Simulation summary

compound; space group; case; theory; remark; result; measured
monoclinic La₂O(CN₂)₂; C2/c; CB electrons; HSE06 + SOC; -; "absolute Seebeck coefficient S(T = 600 K) at doping level N = 1e+18 cm⁻³ -683 μV K⁻¹; absolute Seebeck coefficient S(T = 600 K) at doping level N = 1e+19 cm⁻³ -485 μV K⁻¹; absolute Seebeck coefficient S(T = 600 K) at doping level N = 1e+20 cm⁻³ -291 μV K⁻¹; absolute Seebeck coefficient S(T = 600 K) at doping level N = 1e+21 cm⁻³ -119 μV K⁻¹"; -
monoclinic Sr₂P₂S₆; P2₁/c; As at the S position, crystallographic site 4e, x/a = 0.28, y/b = 0.69, z/c = 0.96; r2SCAN with HSE06 band edges; -; "ZPL of the conduction-band-to-defect transition (initial charge state 0) 2.35 eV; lattice relaxation energy for electron capture by the 0 charge state 0.60 eV; mean energy of the phonons coupled to electron capture by a center of charge 0 34 meV; lower bound to the Huang-Rhys S factor for electron capture at a centre in charge state 0 17.4; PL band maximum ħω_max for radiative capture of a CBM electron in charge state 0 1.76 eV"; -
monoclinic C₄H₄N₂S₂; P2₁/c; -; r2SCAN+rVV10 shifted to the HSE06 gap; -; "long-wavelength index of refraction 2.01; electronic contribution to the dielectric constant 4.05; index of refraction at 589 nm 2.13; double refraction at long wavelengths 0.640; refractive-index anisotropy at 589 nm 0.788; constringence 10"; -
tetragonal Ni₇ZnSb₂; I4/mmm; -; r²SCAN; -; "d_NN(Ni–Ni) 2.48 angstrom; Ni–Zn nearest-neighbor distance 2.48 angstrom; Ni–Sb nearest-neighbor distance 2.54 angstrom"; -
tetragonal Sr₂CoOsO₆; I4/m; -; r²SCAN; -; "DOS within ~0.2 eV of E_F 0.687 states/eV per atom; spin polarization near E_F 24.81 %; largest on-site spin moment 2.789 μ_B"; -
monoclinic ErYO₂(OH)₂; Pm; -; r²SCAN; 4f levels left out; calculated direct band gap 4.79 eV; -
cubic K₂Mg₂Be₃F₁₂; P2₁3; -; r²SCAN; "has imaginary modes; without LO-TO splitting"; maximum zone-center phonon frequency (no LO-TO splitting) 928 cm^-1; -
hexagonal Sc₆RuGe₂; P6̄2m; -; r²SCAN; -; "Bader volume averaged over Sc sites 12.9 Å^3; Bader volume averaged over Ru sites 39.5 Å^3; Bader volume averaged over Ge sites 33.6 Å^3"; -
RuSi; Immm; -; HISS; -; calculated electronic band gap 0.00 eV; RuSi (P213): band gap = 0.26 eV (electrical transport)
bcc V(110)/cubic Y₂O₃(110) stack; -; -; r2SCAN+rVV10 with HSE06 band edges; this method failed a lab check: a barrier's change between two metals on one substrate; "Φ_Bn 0.999 eV; Φ_Bp 4.68 eV"; -
monoclinic Hf₃RhGe₃; C2/m; -; r²SCAN; -; "Bader volume averaged over Hf sites 15.0 Å^3; Bader volume averaged over Rh sites 18.8 Å^3; Bader volume averaged over Ge sites 19.7 Å^3"; -
rhombohedral MgBiO₃; R3̄; -; LDA; -; orientationally averaged effective hole mass (harmonic average) 1.708 m_0; -
orthorhombic Tm₄Pd₃Ge; Pmm2; -; r²SCAN; -; ΔH_f -0.99 eV atom⁻¹; -
hexagonal W₃Te₂Se₄; P6̄m2; -; r2SCAN+rVV10; has imaginary modes; "maximum imaginary frequency in the phonon spectrum (given as negative) -8 cm^-1; phonon cut-off frequency ν_max 302 cm^-1"; -
triclinic CsHS₂O₇; P1̄; N at the O position (site 7 of 7), sublattice concentration 1/28; HSE; -; "lattice parameter a 5.465 angstrom; unit cell dimension b 8.111 angstrom; c 9.233 angstrom; mean dopant-site bond length (CN = 2) 1.664 angstrom; ΔV/V (per-atom volumes) 0.998 %"; -
Sc2NiGa; Fm-3m; -; r²SCAN; -; "max. atomic moment 0.52 μ_B; magnetization 0.00 T; spin polarization ratio at the Fermi energy (absolute value) 0.00 %; lowest energy among non-FM spin configurations, referenced to FM -11 meV per magnetic atom"; -
orthorhombic YIr₂Ga₃; Cmcm; -; r²SCAN; -; "Y 4d partial density of states at the Fermi level per eV per Y atom 0.40; Ir 5d partial density of states at the Fermi level per eV per Ir atom 0.38; Ga 4s partial density of states at the Fermi level per eV per Ga atom 0.032; Ga 4p partial density of states at the Fermi level per eV per Ga atom 0.20"; -
Cu2HgSiSeTe3; Cm; -2.4% uniaxial strain along [100]; r²SCAN; -; "maximum first-shell Cu–neighbour separation r_max 2.579 angstrom; average transverse strain 0.752 %"; -
YCu2GeSi; I4mm; -; r²SCAN; -; "interband contribution to ε_2 at 0.5 eV 23; interband contribution to ε_2 at 0.75 eV 22; interband contribution to ε_2 at 1 eV 22; interband contribution to ε_2 at 1.25 eV 23; interband contribution to ε_2 at 1.5 eV 24; interband contribution to ε_2 at 2 eV 17"; -
monoclinic Ca₂ZnNiRu; Cm; -; LDA; -; net spin moment 0.08 μ_B/atom; -
tetragonal TiAlN₂(001) [rock salt (100)] on top of hexagonal AuSn(101̄0); -; -; r2SCAN+rVV10; -; "interface separation energy 1.65 J/m^2; minimum distance across the interface d_min 2.70 angstrom; work function difference (TiAlN₂ minus AuSn) -2.78 eV"; -
Ag2AlBS4; I-4; -; GW (G₀W₀@r2SCAN); -; calculated minimum direct band gap 3.434 eV; -
orthorhombic Tl₂ZnTe₂; Ibam; -; G0W0 with spin-orbit coupling; -; calculated electronic band gap 1.06 eV; -
cubic Ca₃Ni₄Si₄; I4̄3m; neutral vacant Ca site, supercell size: 33 atoms; HSEsol; -; DOS within ~0.4 eV of E_F 0.411 states/eV per atom; -
orthorhombic HfRhPdCu; Pmmm; -; GGA-PBEsol; -; "frequency of the lowest Γ-point optical mode (negative values denote imaginary frequencies) 124.1 cm^-1; electron-phonon coupling constant λ 0.099; electronic mean free path at T = 300 K 34.04 nm"; -
Sr2MnSi2O7; P-421m; -; r2SCAN+U; -; "elastic shear modulus 38.6 GPa; Young's modulus 101 GPa; Poisson's ratio (μ) 0.31; density 3.87 g cm⁻³; bulk modulus under hydrostatic loading 90.6 GPa; universal anisotropic index 0.15"; -
orthorhombic elemental fluorine; Fmmm; at 2 GPa; r2SCAN+D3(BJ); -; frequency of the lowest Γ-point optical mode (negative values denote imaginary frequencies) -80.76 cm^-1; -
monoclinic KHo(CO₃)₂; C2/c; -; r²SCAN; 4f levels left out; "energy above the ground-state hull 0.0 meV/atom; density 4.19 g cm⁻³"; -
tetragonal Ag₂MgTe₂; P4₂/nmc; -; r2SCAN+rVV10; -; calculated electronic band gap 0.76 eV; -
monoclinic BaCa₂PbCl₈; P2/m; -; HSE; -; calculated electronic band gap 5.33 eV; -
tetragonal Ca₂Ge₇O₁₆; P4̄b2; N at the O position, crystallographic site 8i, (x, y, z) = (0.07, 0.86, 0.34); HSE; -; "no-phonon line energy for hole trapping by the defect in charge state -1 2.61 eV; lattice relaxation energy for hole capture by the -1 charge state 1.26 eV; average phonon energy for hole capture in charge state -1 65 meV; lower bound to the Huang-Rhys S factor for hole capture at a centre in charge state -1 19.4; classical barrier for nonradiative hole capture in charge state -1 0.36 eV; PL peak position for radiative hole capture by the -1 charge state 1.35 eV"; -
orthorhombic Ni₂CuSn; Pmmn; -; r²SCAN; -; "Ni–Cu nearest-neighbor distance 2.53 angstrom; Ni–Sn nearest-neighbor distance 2.58 angstrom"; -